{"formula": "Heusler AlCu2Ti (110) surface", "case": "6.3 Å thick layer", "xc": "PBEsol", "mean density of states in a window of roughly ±0.2 eV centred on E_F [states/eV per atom]": 0.839}
{"formula": "monoclinic Co4La3Ge4", "sg": "C2/m, monoclinic", "xc": "r2SCAN", "per-atom electron population of the occupied Ge(4s) states": 1.4, "barycentre of the filled part of the Ge 4s band referenced to the Fermi energy [eV]": -8.76, "per-atom electron population of the occupied Ge(4p) states": 3.1, "barycentre of the filled part of the Ge 4p band referenced to the Fermi energy [eV]": -2.71}
{"formula": "Mg2NiI6", "sg": "P-31m", "xc": "r2SCAN+U+rVV10", "E_hull [meV per atom]": 12, "volumetric mass density [g/cm3]": 4.86, "formation energy per atom including spin-orbit coupling [eV per atom]": -0.880}
{"formula": "cubic Cd3Mg", "sg": "Pm-3m, cubic", "case": "at the lattice parameters of MgIn3", "xc": "WC", "mean density of states in a window of roughly ±0.2 eV centred on E_F [states/eV per atom]": 0.414, "mean Fermi speed [10⁵ m/s]": 12.23}
{"formula": "monoclinic TaAt4", "sg": "C2/m, monoclinic", "xc": "r2SCAN+rVV10", "E_f [eV per atom]": -0.24}
{"formula": "tetragonal MgGeP2 (magnesium germanium diphosphide)", "sg": "P-4m2, tetragonal", "case": "hole transport", "xc": "r2SCAN+SOC", "remark": "The undoped crystal's own electrons and holes change the coefficient by 10 μV/K or more up to 10¹⁸ per cm³ at 600 K and up to 10¹⁹ at 900 K, and the second set's often at heavier doping and lower temperature too. Those values, of which some even have their sign reversed, hang on the gap, and on giving electrons and holes the same relaxation time. r2SCAN usually makes a gap too narrow. HSE06 gives these bands a gap of 1.01 eV", "thermopower at 600 K for a doping level of 1e+18 cm⁻³ [μV K⁻¹]": 319, "thermopower at 600 K for a doping level of 1e+19 cm⁻³ [μV K⁻¹]": 540, "thermopower at 600 K for a doping level of 1e+20 cm⁻³ [μV K⁻¹]": 351, "thermopower at 600 K for a doping level of 1e+21 cm⁻³ [μV K⁻¹]": 161}
{"formula": "hexagonal AgTi2C", "sg": "P63/mmc, hexagonal", "xc": "r2SCAN", "volume magnetization μ_0M [T]": 0.11, "spin polarization of the density of states at the Fermi level [%]": -32}
{"formula": "monoclinic C8H11ClCoN3O5P", "sg": "C2/m, monoclinic", "xc": "HSE06", "theoretical E_g^dir [eV]": 3.69}
{"formula": "Bi12GeO20", "sg": "I23", "xc": "r2SCAN", "bulk elastic modulus [GPa]": 62, "experiment": "bulk modulus = 63.3 GPa"}
{"formula": "hexagonal Al6Ca2Sr", "sg": "P6/mmm, hexagonal", "xc": "r2SCAN", "N(E_F) [per eV per atom]": 0.46}
{"formula": "Fr2TcCl6", "sg": "Fm-3m", "xc": "r2SCAN+rVV10", "magnitude of m_s(Tc) with SOC [μ_B]": 2.06}
{"formula": "Na2Pa2Ta2O11", "sg": "C2/c", "xc": "r2SCANh", "theoretical E_g^dir [eV]": 4.41, "theoretical E_gap with SO coupling [eV]": 4.11, "volumetric mass density [g/cm3]": 7.28, "energy relative to competing phases [meV per atom]": 77}
{"formula": "Sc2Pd4GaAl", "sg": "P-3m1", "xc": "r2SCAN", "per-atom electron population of the occupied Sc(3d) states": 1.7, "barycentre of the filled part of the Sc 3d band referenced to the Fermi energy [eV]": -2.24, "per-atom electron population of the occupied Pd(4d) states": 9.3, "barycentre of the filled part of the Pd 4d band referenced to the Fermi energy [eV]": -3.58, "per-atom electron population of the occupied Ga(4s) states": 1.3, "barycentre of the filled part of the Ga 4s band referenced to the Fermi energy [eV]": -6.72}
{"formula": "orthorhombic Hf2CuLaN4", "sg": "Cmcm, orthorhombic", "case": "Mg_La defect, atomic chemical potentials pinned by the products of host decomposition", "xc": "r2SCAN with HSE06 band edges", "remark": "further charges may be stable", "formation energy at the VBM for charge state 0 [eV]": 2.65, "formation energy at the VBM for charge state -1 [eV]": 2.73}
{"formula": "stannite-type SnHgCu2Se4", "case": "hole transport", "xc": "r2SCAN+SOC", "remark": "The undoped crystal's own electrons and holes change the coefficient by 10 μV/K or more up to 10¹⁹ per cm³ at 300 K, up to 10²⁰ at 600 K and up to 10²⁰ at 900 K, and the second set's often at heavier doping and lower temperature too. Those values, of which some even have their sign reversed, hang on the gap, and on giving electrons and holes the same relaxation time. r2SCAN can close a real gap", "maximum power factor per unit relaxation time (PF/τ) at 300 K [×10¹⁰ W/(m K² s)]": 12, "maximum power factor per unit relaxation time (PF/τ) at 600 K [×10¹⁰ W/(m K² s)]": 36, "maximum power factor per unit relaxation time (PF/τ) at 900 K [×10¹⁰ W/(m K² s)]": 58}
{"formula": "monoclinic Zn2CdS3", "sg": "Cc, monoclinic", "xc": "r2SCAN", "total magnetic moment per atom [μ_B/atom]": 0.00}
{"formula": "triclinic In2YKI5Cl", "sg": "P1, triclinic", "xc": "PET-OMAD-S (machine-learned potential)", "isotropic aggregate V_S [km s⁻¹]": 0.843, "Θ_D (elastic) [K]": 81.44}
{"formula": "tetragonal C12H20S6", "sg": "I41/a, tetragonal", "xc": "r2SCAN+rVV10", "E_hull [meV per atom]": 104, "cohesive energy E_c [eV per atom]": 4.21, "volumetric mass density [g/cm3]": 1.51}
{"formula": "triclinic C24H40N2O4", "sg": "P-1, triclinic", "xc": "r2SCAN+rVV10", "hole mass 22° off the a-axis [m0]": 8.4, "effective mass of holes at an angle of 4° to [10−1] [m0]": 24, "effective hole mass at 17 degrees from the direction perpendicular to the a–c plane [m0]": 44}
{"formula": "tetragonal LaCuOS (lanthanum copper oxysulfide)", "sg": "P4/nmm, tetragonal", "case": "Vac_S defect", "xc": "r2SCAN with HSE06 band edges", "remark": "further charges may be stable", "0–0 transition energy for hole capture starting from charge state -2 [eV]": 2.48, "d_FC (hole capture, initial charge state -2) [eV]": 0.46, "⟨ħω⟩ (h⁺ capture, initial q = -2) [meV]": 22, "lower-bound estimate of the Huang–Rhys parameter S for hole trapping in charge state -2": 20.7, "classical activation barrier to radiationless hole capture at a centre of charge -2 [eV]": 2.21, "photoluminescence peak energy for radiative recombination of a valence-band hole with the defect in charge state -2 [eV]": 2.02}
{"formula": "rhombohedral AlGaO3", "sg": "R32, rhombohedral", "case": "Mg_Al defect", "xc": "r2SCAN with HSE06 band edges", "emission bandwidth at 300 K for electron capture by a center of charge 0 [eV]": 0.70}
{"formula": "double perovskite WMgLaNaO6", "sg": "C2/m, monoclinic", "xc": "r2SCAN", "average volume per atom [A^3/atom]": 12.0, "experiment": "volume = 12.05 Å³/atom (diffraction)"}
{"formula": "orthorhombic OsScH5", "sg": "Cmcm, orthorhombic", "xc": "r2SCAN", "d_NN(Os–H) [angstrom]": 1.68, "d_NN(Sc–H) [angstrom]": 2.14}
{"formula": "film of ZrSi2 on Si(110), with Sn segregated at the interface", "xc": "r2SCAN with HSE06 band edges", "remark": "this method failed its lab check", "Schottky barrier Φ_n [eV]": 0.46, "Schottky barrier Φ_p [eV]": 0.66}
{"formula": "BiSn4Se5", "sg": "I4", "xc": "r2SCAN+rVV10", "L* value": 83, "CIELAB a*": -2, "b* value": -1, "chroma in the CIE L*a*b* colour space": 2}
{"formula": "cubic MnY2Se4 (110) surface", "sg": "Fd-3m, cubic", "case": "terminated by half a plane of YSe2 over YMnSe2", "xc": "r2SCAN+rVV10", "site-projected magnetic moment of the outermost Mn atoms [μ_B]": 4.29}
{"formula": "tetragonal Ir2LaSi2", "sg": "I4/mmm, tetragonal", "xc": "PBEsol", "shear elastic modulus [GPa]": 107, "modulus of elasticity [GPa]": 264}
{"formula": "a-Si-Y-O-N (cation ratio Si:Y = 59:41, N/(N+O) = 0.23)", "xc": "a learned potential", "specific mass [g/cm3]": 3.760, "number of atoms per unit volume [atoms/nm³]": 75.757, "average coordination number of the cations": 5.071}
{"formula": "hexagonal K2Pb3C3O9F2", "sg": "P63/mmc, hexagonal", "xc": "r2SCAN and r2SCAN+rVV10", "largest ω_LO among the polar modes [cm^-1]": 1501}
{"formula": "rhombohedral RhCr3Te8", "sg": "R-3m, rhombohedral", "xc": "r2SCAN+rVV10", "magnitude of m_s(Cr) with SOC [μ_B]": 2.92, "magnitude of m_s(Te) with SOC [μ_B]": 0.14, "net spin moment with SOC [μB per formula unit]": 7.61}
{"formula": "tetragonal Pd4CoFe", "sg": "P4/mmm, tetragonal", "xc": "r2SCAN", "bulk elastic modulus [GPa]": 174}
{"formula": "tetragonal Mo3Ta3N4", "sg": "P4mm, tetragonal", "xc": "r2SCAN", "Ta 5d partial density of states at the Fermi level per eV per Ta atom": 0.29, "Mo 4d partial density of states at the Fermi level per eV per Mo atom": 0.55, "N 2p partial density of states at the Fermi level per eV per N atom": 0.078}